First-principles data

copper chromium diselenide (CuCrSe$_{2}$) [R3m, rhombohedral], at p = 15 GPa / MACE-MPA-0 (machine-learned potential) / lowest q = 0 optical phonon frequency ν$_{opt}$ (minus sign if imaginary) 96.45 cm-1
hexagonal rhenium diboride / optB88-vdW / bulk elastic modulus 332 GPa; vs expt.: bulk modulus 360 GPa (hexagonal ReB2, synchrotron powder XRD in diamond anvil cell)
Gd$_{2}$Cu$_{2}$O$_{2}$SeS [P4mm, tetragonal] / r2SCAN / N$_{V}$ (300 K) 9.1e+19 cm^-3 / splitting between the top valence band and the next same-spin band 0.00 eV / absolute energy difference between the majority- and minority-spin VBMs 0.00 eV
Sr2ZnSi3 [Fmmm] / r2SCAN / Zn 3d electron count per atom (filled states) 9.9 / centroid of the occupied Zn 3d PDOS (E$_{F}$ = 0) -8.12 eV / Si 3p electron count per atom (filled states) 3.6 / centroid of the occupied Si 3p PDOS (E$_{F}$ = 0) -3.33 eV
Ba$_{2}$CrNpO$_{6}$ [Fm$\bar{3}$m, cubic] / r²SCAN+U / average Bader charge of Ba 1.58 e / average Bader charge of Cr 1.88 e / average Bader charge of Np 2.61 e / average Bader charge of O -1.28 e
Ti2Ru4RhAl3 [P4mm] / PET-OMat-S (machine-learned potential) / lowest q = 0 optical phonon frequency ν$_{opt}$ (minus sign if imaginary) 70.76 cm-1
Ni$_{7}$Pd$_{9}$ [I4/mmm, tetragonal] / MACE-MPA-0 (machine-learned potential) / arithmetic mean of the Voigt and Reuss shear moduli 64.65 GPa / E$_{VRH}$ 171.9 GPa / C11 227.8 GPa / C12 131.4 GPa / C13 149.3 GPa / C33 199.1 GPa
Tb$_{2}$Mn$_{12}$P$_{7}$ [P$\bar{6}$, hexagonal] / r2SCAN / stiffness coefficient c$_{11}$ 193 GPa / stiffness coefficient c$_{12}$ 35.0 GPa / stiffness coefficient c$_{13}$ 44.7 GPa / stiffness coefficient c$_{33}$ 167 GPa / stiffness coefficient c$_{44}$ 83.6 GPa
orthorhombic La$_{2}$TiO$_{5}$ / r2SCAN / phonon free energy F$_{ph}$(50 K) 59 meV/atom / phonon free energy F$_{ph}$(100 K) 57 meV/atom / phonon free energy F$_{ph}$(200 K) 46 meV/atom / phonon free energy F$_{ph}$(298 K) 27 meV/atom / phonon free energy F$_{ph}$(600 K) -68 meV/atom / phonon free energy F$_{ph}$(1000 K) -251 meV/atom
Y$_{8}$In$_{2}$Ga [C2/m, monoclinic] / r2SCAN / crystallographic density D$_{x}$ 5.24 g/cm^3
RbSn2(PO4)3 [R-3], F on O's site, site 18f at 0.03 0.83 0.1, in the growth that favours it most / r²SCAN with HSE06 band edges / E$_{f}$(q = +1, E$_{F}$ = E$_{VBM}$) -2.63 eV / E$_{f}$(q = 0, E$_{F}$ = E$_{VBM}$) 1.90 eV / E$_{f}$(q = -1, E$_{F}$ = E$_{VBM}$) 6.44 eV
La$_{2}$Cu$_{4}$ZnAl$_{3}$ [P$\bar{4}$m2, tetragonal] / r2SCAN / average Bader charge of La 1.47 e / average Bader charge of Cu -1.40 e / average Bader charge of Zn -0.13 e / average Bader charge of Al 0.93 e
CaRu$_{2}$GaC [Cmcm, orthorhombic] / r2SCAN / stiffness coefficient c$_{11}$ 182 GPa / stiffness coefficient c$_{12}$ 101 GPa / stiffness coefficient c$_{13}$ 124 GPa / stiffness coefficient c$_{22}$ 247 GPa / stiffness coefficient c$_{23}$ 117 GPa / stiffness coefficient c$_{33}$ 209 GPa
NbIrSn [F$\bar{4}$3m, cubic] / TASK / calculated minimum vertical band gap 1.573 eV
La11Au4In9 [Cmmm] / r2SCAN / Fermi-level DOS projected onto La 5d orbitals (per eV per La atom) 0.88 / Fermi-level DOS projected onto La 4f orbitals (per eV per La atom) 0.11 / Fermi-level DOS projected onto Au 5d orbitals (per eV per Au atom) 0.069 / Fermi-level DOS projected onto In 5s orbitals (per eV per In atom) 0.035 / Fermi-level DOS projected onto In 5p orbitals (per eV per In atom) 0.38
Na$_{2}$ZnGeO$_{4}$ [Pc, monoclinic] / r2SCAN / ε$_{s}$ 6.1